Calculated properties

compound; symmetry; theory; remark; result; measured
Rh4 Y3; No. 148; DFT (r2SCAN); -; ΔEf -0.8 eV per atom; -
SrNiGa; P4/nmm; DFT (r2SCAN); -; ΔEf -0.4 eV per atom; -
Pb0.5Sr0.5SnO3/CaZrO3 heterojunction, (001) orientation, at the in-plane lattice constant of Pb0.5Sr0.5SnO3; -; a dielectric-dependent hybrid + SOC; this method failed a lab check: barrier for electrons; band offset CBM(second layer) − CBM(first layer) 1.915 eV; -
Ag1 Cs2 F6 Mg1; No. 123; DFT (r2SCAN); -; electron effective mass m* 0.68 m₀; -
Bi1 O10 Sb3 Si2; No. 1; DFT-PBEsol; -; "Voigt–Reuss–Hill shear modulus 41.75 GPa; Young's modulus (Voigt–Reuss–Hill average) 105.3 GPa; highest Γ-point phonon frequency of the simulation cell 1023 cm⁻¹; formation energy referenced to the Cmc21 phases of Bi2SiO5 and Sb2SiO5 0.425 meV/atom; ν_VRH 0.261; longitudinal acoustic velocity (polycrystalline average) 4.621 km s⁻¹"; -
La2Sn2O7 (lanthanum stannate); No. 227; DFT (r2SCAN); -; bulk elastic modulus 173 GPa; bulk modulus = 183 GPa (powder, synchrotron XRD in diamond anvil cell)
Pb2Bi2Te5; P-3m1; r2SCAN+rVV10; -; "real part of the dielectric function at 633 nm 15; ε″(633 nm) 34"; -
MgP4 (magnesium tetraphosphide); No. 14; r2SCAN + SOC; The undoped crystal's own electrons and holes change the coefficient by 10 μV/K or more up to 10¹⁹ per cm³ at 900 K, and the second set's often at heavier doping and lower temperature too. Those values hang on the gap, and on giving electrons and holes the same relaxation time. r2SCAN usually makes a gap too narrow. HSE06 gives these bands a gap of 1.20 eV; "undoped Seebeck coefficient along the best-conducting direction at 600 K -368 μV/K; undoped Seebeck coefficient along the best-conducting direction at 900 K -276 μV/K; intrinsic S at T = 600 K along the principal axis with the second-largest σ 271 μV/K; intrinsic S at T = 900 K along the principal axis with the second-largest σ 236 μV/K; undoped Seebeck coefficient along the third-best conducting direction at 600 K 92 μV/K; undoped Seebeck coefficient along the third-best conducting direction at 900 K 58 μV/K"; -